Crystal & Space group & System & Theory & Remark & Result & measured \\
\hline
CaCoGeO$_{4}$ & Pnma & - & r2SCAN+U & - & electron effective mass along c 0.39 m0; electron effective mass along [010] 0.44 m0; a-axis electron effective mass 0.45 m0 & - \\
Sr$_{2}$Pt$_{3}$AuBi$_{4}$ & P$\bar{4}$m2 & - & r2SCAN+rVV10 & - & real part ε$_{1}$ of the complex permittivity for 633 nm light -3.8; Im(ε) at 633 nm 17 & - \\
Sn(NH$_{2}$)$_{2}$F$_{2}$ & C2/m & for T = 300 K & r2SCAN+rVV10 & - & lattice thermal conductivity along the a axis within a single 100 nm grain 3.4 W m⁻¹ K⁻¹; c-axis κ$_{ph}$ within one 100 nm crystallite 2.4 W m⁻¹ K⁻¹ & - \\
TiSn$_{2}$O$_{4}$ & P4$_{2}$/mbc & - & r2SCAN + SOC & The undoped crystal's own electrons and holes change the coefficient by 10 μV/K or more up to 10¹⁸ per cm³ at 900 K, and the second set's often at heavier doping and lower temperature too. Those values hang on the gap, and on giving electrons and holes the same relaxation time. r2SCAN usually makes a gap too narrow & intrinsic a-axis thermopower at 600 K 844 uV/K; intrinsic a-axis thermopower at 900 K 665 uV/K; c-axis Seebeck coefficient α$_{c}$ (undoped, T = 600 K) -244 uV/K; c-axis Seebeck coefficient α$_{c}$ (undoped, T = 900 K) -198 uV/K & - \\
Nb$_{2}$V$_{3}$Mo & R$\bar{3}$m & (0001) biaxial strain, ε = -1% & PET-OMAD-S (machine-learned potential) & - & volume 15.0 Å^3/atom & - \\
Ni$_{6}$GeAs & P4/mmm & - & r²SCAN & - & ρλ along the worst axis 21.3 ×10⁻¹⁶ Ω m² & - \\
junction between In$_{0.625}$Al$_{0.1875}$Ga$_{0.1875}$As and In$_{x}$Al$_{1-x}$P (x = 0.6875) (substrate: InP(001)) & - & - & HSE06 + SOC & - & CBM of In$_{0.6875}$Al$_{0.3125}$P relative to In$_{0.625}$Al$_{0.1875}$Ga$_{0.1875}$As 0.583 eV; VBM of In$_{0.625}$Al$_{0.1875}$Ga$_{0.1875}$As relative to In$_{0.6875}$Al$_{0.3125}$P 0.396 eV; theoretical bandgap of In$_{0.625}$Al$_{0.1875}$Ga$_{0.1875}$As 0.856 eV; theoretical bandgap of In$_{0.6875}$Al$_{0.3125}$P 1.83 eV & - \\
Cr3Ga & P4/mmm & - & r²SCAN & - & density 6.90 g/cm3; cohesive energy of the solid 3.36 eV/atom; electronic DOS g(E$_{F}$) 0.141 per eV per atom & - \\
Ruddlesden-Popper strontium orthostannate & I4/mmm & P = 3 GPa & HSE & - & theoretical band gap E$_{g}$ 4.75 eV & Sr2SnO4 (Cmce) at ambient pressure: optical gap 4.6 eV (roughly, at an unstated temperature, by optical absorption) \\
SnY$_{3}$C & Pm$\bar{3}$m & - & AM05 & - & E$_{f}$ -0.71 eV/atom & - \\
CaMgMnF6 & P-31c & - & r2SCAN+U & - & theoretical band gap E$_{g}$ 4.94 eV & - \\
BaSrAgBi & F$\bar{4}$3m & - & MACE-MPA-0 (machine-learned potential) & - & G$_{H}$ 12.61 GPa; E$_{Hill}$ 32.33 GPa; second-order elastic constant C$_{11}$ 46.56 GPa; second-order elastic constant C$_{12}$ 13.76 GPa; second-order elastic constant C$_{44}$ 10.57 GPa; VRH Poisson's ratio 0.282 & - \\
copper(I) thiocyanate & P6$_{3}$mc & hole-type charge carriers & r2SCAN + SOC & - & thermopower at 300 K for a doping level of 1e+18 cm⁻³ 546 uV/K; thermopower at 300 K for a doping level of 1e+19 cm⁻³ 351 uV/K; thermopower at 300 K for a doping level of 1e+20 cm⁻³ 174 uV/K; thermopower at 300 K for a doping level of 1e+21 cm⁻³ 55 uV/K & - \\
LaPd2Sn2 & C2/m & - & HSEsol & - & theoretical band gap E$_{g}$ 0.00 eV & - \\
NaSbTe$_{2}$ & R$\bar{3}$m & - & r2SCAN+rVV10 shifted to the HSE06 gap & - & theoretical absorption onset relative to the band gap 0.35 eV; direct absorption onset at α = 10 μm⁻¹ 1.65 eV; α at 589 nm (direct transitions only) 31 per μm; maximum theoretical PV efficiency for a 0.5-micrometer-thick absorber (direct absorption only) 23.0 % & - \\
Bi$_{2}$SiTe$_{5}$ & P2/m & - & r2SCAN+rVV10 & - & volume 34.9 Å^3/atom & - \\
orthorhombic lanthanum indate & - & for T = 600 K & r²SCAN & - & phonon thermal conductivity along the a axis 2.2 W m⁻¹ K⁻¹; lattice contribution to the b-axis thermal conductivity 2.1 W m⁻¹ K⁻¹; c-axis lattice thermal conductivity 2.2 W m⁻¹ K⁻¹ & - \\
Pd$_{2}$Zn & P$\bar{3}$m1 & - & r²SCAN & - & plasma frequency 4.63 eV; rms electron group velocity at E$_{F}$ 6.93 ×10⁵ m/s; product of electrical resistivity ρ and carrier mean free path λ 17.1 ×10⁻¹⁶ Ω m²; ħω_p,min 4.44 eV; ħω_p (max) 4.97 eV; electrical resistivity times electron mean free path (ρ·λ) for transport along the best axis 14.7 ×10⁻¹⁶ Ω m² & - \\
potassium indium tungstate & P$\bar{3}$m1 & - & r²SCAN & - & average net Bader charge per K atom 0.89 e; average net Bader charge per In atom 2.15 e; average net Bader charge per W atom 2.97 e; average net Bader charge per O atom -1.12 e & - \\
V$_{5}$WCr$_{4}$ & P4/mmm & - & r²SCAN & - & average net Bader charge per V atom 0.51 e; average net Bader charge per W atom -0.86 e; average net Bader charge per Cr atom -0.42 e & - \\
AgCd$_{2}$GaO$_{4}$ & I$\bar{4}$2m & - & r²SCAN & - & 4d-projected local density of states at the Fermi level per eV per silver atom 0.038; 4d-projected local density of states at the Fermi level per eV per cadmium atom 0.001; 4s-projected local density of states at the Fermi level per eV per gallium atom 0.00; 4p-projected local density of states at the Fermi level per eV per gallium atom 0.00; 2p-projected local density of states at the Fermi level per eV per oxygen atom 0.011 & - \\
HfFe4Al & F-43m & Zr substituting for Hf, 1 in 4 & r²SCAN & - & substitutional energy 0.03 eV & - \\
C15 TiCo$_{2}$ & - & Pb$_\text{Ti}$ defect, 1-in-8 replacement & r²SCAN & - & density of states within about 0.4 eV of the Fermi energy 1.345 states/eV per atom & - \\
K$_{4}$Fe$_{2}$O$_{5}$ & P2$_{1}$/c & - & r2SCAN+U and HSE06 & - & largest ω$_{LO}$ among the polar modes 715 1/cm & - \\